[PET-OMat-S (machine-learned potential)] LaAgSb in P63/mmc, hexagonal: volume = 27.3 Å³ per atom
[GGA-PBEsol] TiMoPt2 in Cmcm, orthorhombic: volume = 14.9 Å³ per atom
[PET-OMAD-S+D3(BJ) (machine-learned potential)] C12H12N2Se2 in P-1, triclinic, pressure: 3 GPa: volume = 8.7 Å³ per atom
[r²SCAN] TmMn4Si2 in P42/mnm, tetragonal: volume = 15.6 Å³ per atom
[r2SCAN+rVV10] ordered Sr0.75Ca0.25S in P4/mmm, tetragonal: volume = 26.2 Å³ per atom
[r²SCAN] Sr2Cu2CoO2Se2 in I4/mmm, tetragonal: volume = 16.8 Å³ per atom; vs experiment: volume = 16.72 Å³/atom (298 K, diffraction)
[LDA] RbTaSe2 in P-6m2, hexagonal: volume = 22.2 Å³ per atom
[GGA-PBEsol] FeMnS3 in P21/m: volume = 14.3 Å³ per atom
[r²SCAN] AlLaRu2Ge2 in P4mm, tetragonal: volume = 19.7 Å³ per atom
[GGA-PBEsol] Y3C in Immm: volume = 24.6 Å³ per atom
[HSE] W2SnP in P4mm, tetragonal: volume = 16.4 Å³ per atom
[PET-MAD-S 1.6 (machine-learned potential)] La4O4TeS in Cmmm, orthorhombic, biaxially strained by +1.6% in the (100) plane: volume = 21.5 Å³ per atom
[r²SCAN] Sc2CoRh3Sn2 in Fmmm, orthorhombic, [100] axis strained uniaxially by +3%: volume = 16.2 Å³ per atom
[GGA-PBEsol] Y2ZrP3 in I4/mmm, tetragonal: volume = 20.4 Å³ per atom
[r²SCAN] Ti2Fe2Ir2ZnSi in P-4m2, tetragonal: volume = 12.8 Å³ per atom
[revTPSS] CaMgCu4 in F-43m: volume = 15.2 Å³ per atom
[r2SCAN+rVV10] Na2BaCeCl8 in P2/m, monoclinic: volume = 27.0 Å³ per atom
[PET-OMAD-S (machine-learned potential)] MgCuSn2Sb4 in I-4, tetragonal: volume = 31.5 Å³ per atom
[r²SCAN] Ca6Mg3In in P21/m: volume = 32.5 Å³ per atom
[GGA-PBEsol] CeLi2In in P4/mmm, tetragonal, P4/mmm configuration, 33% heteroatomic pairs: volume = 20.3 Å³ per atom
[GGA-PBEsol] Nb3SnC in Cmcm, orthorhombic, biaxially strained by +2% in the (100) plane: volume = 16.2 Å³ per atom
[r²SCAN] Ga2AlPAs2 in P3m1, trigonal, pressure: 4 GPa: volume = 21.0 Å³ per atom
[r²SCAN] BaMg2Zn2Sn2 in R-3m, rhombohedral: volume = 25.0 Å³ per atom
[r2SCAN+rVV10] La3Al in Pm-3m, cubic: volume = 30.4 Å³ per atom